Calculated properties

When Nb (space group Pm-3n) is calculated with optB88-vdW, the N(E) within ~0.2 eV of E_F is 1.438 states/eV per atom.
When hole transport in Al2SiS (space group I-42d, #122) is calculated with r2SCAN with spin–orbit coupling, the S at carrier concentration 1e+18 cm⁻³ and T = 900 K is 808 μV K⁻¹, the S at carrier concentration 1e+19 cm⁻³ and T = 900 K is 615 μV K⁻¹, the S at carrier concentration 1e+20 cm⁻³ and T = 900 K is 418 μV K⁻¹ and the S at carrier concentration 1e+21 cm⁻³ and T = 900 K is 229 μV K⁻¹.
We ran hybrid DFT (HSE06) on SrGa2O4 (strontium gallate) (space group P21/c, #14) and found that its clamped-ion dielectric permittivity ε(∞) is 3.03, its refractive index (RI) is 1.74, its birefringence is 0.037, its reflectivity below the band gap is 0.073 and its electronic polarizability volume is 9.69 Å³ per formula unit.
We ran r2SCAN+rVV10 on Sb2O3 (space group Fd-3m) and found that its atomic volume is 17.1 Å3/atom. Experiment gives it a volume of 17.34 Å³/atom (diffraction).
When SrO2 (space group I4/mmm) is calculated with DFT (r2SCAN), the Froehlich coupling parameter of the electron polaron is 3.30, the electron polaron binding energy is 163 meV, the conduction-band polaron mass is 1.3 m_0, the Fröhlich polaron coupling constant for holes is 7.05 and the averaged LO-phonon energy E_LO is 47 meV.
When ScNiRuAl (space group Pmmm, #47) is calculated with DFT (r2SCAN), the bulk modulus B_0 is 164 GPa.
When NbV2O7 (space group Pa-3, #205) is calculated with r2SCAN+U, the ratio of bulk modulus to shear modulus is 2.54, the longitudinal sound velocity is 6.55 km/s, the transverse speed of sound is 3.33 km/s, the average sound speed v_avg is 3.73 km/s, the Debye characteristic temperature is 434 K and the minimum lattice thermal conductivity is 1.1 W m⁻¹ K⁻¹.
We ran r2SCAN+rVV10 on LiTlI4 (space group I-4, #82) and found that its bulk modulus B_0 is 10 GPa.
When a vacancy on the calcium sublattice in SrCaNF (space group R3m, #160) is calculated with r2SCAN with HSE06 band edges, the ZPL energy for electron capture by the -1 charge state is 1.55 eV, the relaxation energy E_rel (electron capture, initial charge -1) is 0.63 eV, the average vibrational quantum for electron capture by a centre of charge -1 is 39 meV, the S (Huang–Rhys, lower bound) for e⁻ capture at q = -1 is 16.0, the classical ΔE_b for nonradiative electron capture at charge -1 is 0.33 eV and the photoluminescence peak energy for radiative recombination of a conduction-band electron with the defect in charge state -1 is 0.92 eV.
We ran r2SCAN+rVV10 on In2BiSb (space group P2/m) and found that its mass density is 6.71 g cm⁻³, its energy relative to competing phases is 52 meV atom⁻¹ and its DOS at the Fermi level is 0.03 per eV per atom.
We ran r2SCAN+rVV10 on hexagonal K3P (10-11) with a cubic LiF (100) overlayer and found that its work of separation W_sep is 0.232 J/m^2, its shortest nearest-neighbour distance across the interface is 2.63 Å and its interface dipole Δ is 0.195 eV.
We ran AM05 on a tin dopant on a tantalum site (site 2 of 3) in Ta5Rh (space group P4/mmm, #123) (substituted fraction x = 1/20) (remark: doubtful: it includes the strain energy of another functional's geometry) and found that its ΔE_sub is -0.15 eV.
We ran DFT (r2SCAN) on FeGaAl (space group I4mm, #107) and found that its plasma frequency is 0.97 eV, its √⟨v_F²⟩ is 4.01 ×10⁵ m/s, its ρλ is 232 ×10⁻¹⁶ Ω m², its minimum unscreened plasma frequency is 0.81 eV, its largest intraband plasma frequency is 1.04 eV and its product of resistivity and electron mean free path along the most favourable axis is 217 ×10⁻¹⁶ Ω m².
When Cs2Tl3InBr6 (space group C2/m, #12) is calculated with r2SCAN+rVV10, the atomic volume is 39.2 Å3/atom.
When ZrTi4Ru (space group C2/m) is calculated with DFT (r2SCAN), the nearest-neighbour Ti–Ru distance is 2.52 Å and the nearest-neighbour Zr–Ru distance is 2.79 Å.
We ran HSE06 with spin–orbit coupling on conduction-band electrons in 6H-perovskite Ba3CaSb2O9 and found that its S at carrier concentration 1e+18 cm⁻³ and T = 300 K is -384 μV K⁻¹, its S at carrier concentration 1e+19 cm⁻³ and T = 300 K is -195 μV K⁻¹ and its S at carrier concentration 1e+20 cm⁻³ and T = 300 K is -62 μV K⁻¹.
We ran DFT (r2SCAN) on Ca3CePu2N6 (space group C2/m, #12) and found that its hole effective density of states (Nv) at 300 K is 1.1e+20 cm⁻³, its VB1–VB2 splitting in the spin channel of the VBM is 0.15 eV and its E_VBM − E_VBM(opposite spin) is 1.17 eV.
When CuFeCl3I (space group P1, #1) is calculated with SevenNet-l3i5 (machine-learned potential) (remark: not the ground state), the frequency of the lowest Γ-point optical mode (negative values denote imaginary frequencies) is 33.78 cm^-1.
We ran DFT (r2SCAN) on Be4SiN4 (space group Pmm2, #25) and found that its mass density is 3.00 g cm⁻³, its energy relative to competing phases is 60 meV atom⁻¹ and its cohesion energy is 5.57 eV per atom.
When Ba3Pd3Ga8 (space group Immm, #71) is calculated with DFT (r2SCAN), the L* (CIELAB colour) is 80, the color coordinate a* is 0.00, the b* value is 4 and the CIELAB chroma C* is 4.
We ran hybrid DFT (HSE06) on Rb2NiS2 (space group Immm, #71) and found that its computed band gap is 2.64 eV.
When YVRh2Sb2 (space group Pmn21, #31) is calculated with r2SCAN shifted to the HSE06 gap, the refractive index at 589 nm for light polarized along a is 5.24, the refractive index for 589 nm light polarised parallel to the b-axis is 5.58 and the refractive index n_c at 589 nm is 5.46.
When amorphous Al80Y20 oxide is calculated with r2SCAN+rVV10 (remark: a learned potential made the glass; this method failed its lab check; its conductivities tend to be low), the harmonic Allen-Feldman heat conductivity at 300 K is 1.21 W m⁻¹ K⁻¹ and the thermal diffusivity coefficient at 300 K is 0.508 mm²/s.
We ran DFT (r2SCAN) on Zr2AgSn (space group P4/mmm, #123) and found that its electronic density of states at the Fermi level N(E_F) is 0.85 per eV per atom.